Calculated properties

We ran DFT-r2SCAN on K$_{2}$HfF$_{6}$ (potassium hafnium fluoride) in No. 63 and found that its volumetric mass density is 4.80 g/cm³, its E$_{compound}$ − E$_{competing}$ phases is -11 meV per atom and its atomization energy per atom is 5.19 eV atom⁻¹. When K2HfF6 (C2/c) is measured, the density is 4.76 g/cm³.

We ran DFT-r2SCAN on CaLaAl2 in P21/m and found that its total magnetic moment per atom is 0.00 μB/atom.

When Rb$_{2}$MnS$_{2}$ (rubidium manganese sulfide) in No. 72 is calculated with r2SCAN+rVV10, the largest local moment is 4.07 μ_B, the μ_0M_s is 0.00 T and the min(E$_{non}$-FM) − E$_{FM}$ is -186 meV per magnetic atom.

When a sheet of PbZrBr6 in P312 (3 layers) is calculated with DFT (LDA), the calculated E$_{g}$ is 2.57 eV.

We ran DFT-r2SCAN on SrMg2N2 in P-3m1 (on the lattice of CaMg2N2) and found that its average distance from each atom to its closest neighbor is 2.217 Å and its average nearest-neighbor distance at the 6-coordinate Sr site is 2.645 Å.

We ran r2SCAN+rVV10 on Rb$_{3}$AcBr$_{6}$ (rubidium actinium bromide) in No. 14 and found that its E$_{form}$ is -2.12 eV atom⁻¹.

When BeMoO$_{4}$ (beryllium molybdenum oxide) in No. 82 is calculated with DFT-PBEsol, the bulk modulus is 82 GPa.

We ran DFT-r2SCAN on tetragonal GeP and found that its width of the hyperbolic energy window is 0.70 eV, its C* value in CIELAB colour space is 10, its perceptual lightness L* is 75, its colour coordinate a* is 6, its yellowness (b*) is -8 and its minimum plasma energy over polarizations is 3.12 eV.

When BaScSb (barium scandium antimonide) in No. 129 is calculated with DFT-r2SCAN, the largest local moment is 0.78 μ_B, the μ_0M_s is 0.23 T, the abs((N_↑ − N_↓)/(N_↑ + N_↓)) at E$_{F}$ is 70 % and the min(E$_{non}$-FM) − E$_{FM}$ is 11 meV per magnetic atom.

When the K-Ba-Sr compound K$_{2}$Ba$_{3}$Sr$_{3}$ in No. 160 is calculated with SevenNet-l3i5 (machine-learned potential), the atomic volume is 59.3 Å³/atom.

We ran PET-MAD (on structures that it relaxed, not DFT) on a (0001)-oriented surface of Ti$_{2}$SnC MAX phase and found that its dissociative adsorption barrier of gas-phase H$_{2}$ (MLIP, on MLIP-relaxed structures) is 0.00 eV.

When TmRu$_{3}$B$_{2}$ (thulium ruthenium boride) in No. 191 is calculated with DFT-r2SCAN, the atomic volume is 12.9 Å³/atom. When TmRu3B2 (P6/mmm) is measured, the volume is 12.97 Å³/atom (diffraction).

We ran DFT-PBE on Pu7Mg5B6 in P31m and found that its E$_{compound}$ − E$_{competing}$ phases is 24 meV per atom and its D(E$_{F}$) is 1.45 per eV per atom.

We ran r2SCAN+U on MgNiO(OH)F in P3m1 and found that its calculated smallest valence-to-conduction band separation at the same k-point is 2.65 eV.

We ran DFT-PBEsol on Ti2AlC MAX phase in P63/mmc (-1.5% biaxial strain in the (0001) plane) and found that its ε$_{⊥}$ (normal to the (0001) plane) is 0.689 %.

We ran DFT-r2SCAN on Ni9Sn in P-3m1 (remark: the magnetic order is undecided) and found that its total magnetic moment per atom is 0.00 μB/atom.

We ran r2SCAN+U+rVV10 on Cs$_{2}$MoCl$_{4}$ (cesium molybdenum chloride) in No. 123 and found that its volumetric mass density is 3.20 g/cm³ and its E$_{compound}$ − E$_{competing}$ phases is 94 meV per atom.

We ran revTPSS on PtS in P42/mmc (-2.25% uniaxial strain along [001]) (remark: doubtful) and found that its orientationally averaged effective hole mass (harmonic average) is 0.371 m0.

When the Zr-Cu-Sn compound ZrCuSn in No. 186 is calculated with DFT-r2SCAN, the E$_{form}$ is -0.42 eV atom⁻¹.

We ran DFT-HSE06 on RbCr5Te8 in C2/m and found that its HSE06 band gap is 0.00 eV.

We ran DFT-PBEsol on MgGeN2 in P3m1 and found that its lowest optical phonon frequency at Γ (imaginary shown as negative) is 153.9 1/cm, its average κ$_{L}$ at 300 K is 55.25 W/m·K, its phonon thermal conductivity perpendicular to the c-axis at 300 K is 62.95 W/m·K, its phonon thermal conductivity along the c-axis at 300 K is 39.86 W/m·K and its isotropic average of the lattice thermal conductivity tensor at 300 K in the absence of isotopic disorder is 61.72 W/m·K.

We ran EAM (force field) on the Ti-Ta-Cu compound TiTaCu$_{2}$ in No. 225 and found that its VRH shear modulus G is 35.61 GPa, its VRH-averaged elastic modulus E is 98.49 GPa, its elastic tensor component C$_{11}$ is 148.1 GPa, its elastic tensor component C$_{12}$ is 136.4 GPa, its elastic tensor component C$_{44}$ is 92.63 GPa and its VRH Poisson's ratio is 0.383.

We ran r2SCAN+rVV10 on LiOH in No. 198 and found that its volumetric mass density is 1.64 g/cm³, its E$_{compound}$ − E$_{competing}$ phases is 69 meV per atom and its atomization energy per atom is 3.87 eV atom⁻¹. In the lab, LiOH (P4/nmm) shows a density of 1.46 g/cm³ (293 K) and a cohesive energy of 1111.1 kJ/mol (298.15 K, atomisation enthalpy at 298 K).

We ran r2SCAN+rVV10 on Cs$_{3}$RbKI$_{5}$ (cesium rubidium potassium iodide) in No. 160 and found that its largest Brillouin scattering figure of merit n⁷p²/ρv is 242.6 10⁻⁹ m² s/kg, its pressure dependence of the mean index of refraction d⟨n⟩/dP is 39.14 10⁻³ per GPa, its maximum stress-optic coefficient is 11.7 per TPa and its maximum M$_{2}$ (longitudinal acoustic mode) is 31.98 10⁻¹⁵ s³/kg.

When CsBr$_{4}$Cl in No. 63 is calculated with r2SCAN+rVV10, the calculated E$_{g}$ is 2.22 eV.

We ran DFT-r2SCAN on LiMnO2 in Pmmn and found that its volumetric mass density is 4.27 g/cm³ and its atomization energy per atom is 4.82 eV atom⁻¹. Experiment gives it a density of 4.2 g/cm³ (orthorhombic).

We ran DFT-r2SCAN on Cu3VSe4 in I-43m (remark: doubtful) and found that its volumetric mass density is 6.425 g/cm³.

We ran DFT-r2SCAN on CaB$_{2}$O$_{4}$-I and found that its volumetric mass density is 2.71 g/cm³, its E$_{compound}$ − E$_{competing}$ phases is 22 meV per atom and its atomization energy per atom is 6.60 eV atom⁻¹. In the lab, CaB2O4 (Pbcn) shows a density of 2.7 g/cm³ (orthorhombic).

We ran DFT-PBE on CsSrVO$_{4}$ (cesium strontium vanadium oxide) in No. 63 and found that its volumetric mass density is 4.25 g/cm³ and its atomization energy per atom is 5.46 eV atom⁻¹.

We ran DFT-PBEsol on ZB GaAs (+1.5% uniaxial strain along [001]) and found that its atomic volume is 23.2 Å³/atom. Experiment gives unstrained GaAs (F-43m) a volume of 22.59 Å³/atom (diffraction).

We ran DFT-PBEsol on CaZn$_{2}$As$_{2}$ (calcium zinc arsenide) in No. 164 (on the lattice of CaZn2P2) and found that its orientationally averaged effective hole mass (harmonic average) is 0.159 m0.

When MgPb$_{3}$S$_{4}$ (magnesium lead sulfide) in No. 221 is calculated with DFT-PBEsol, the bulk modulus is 62 GPa.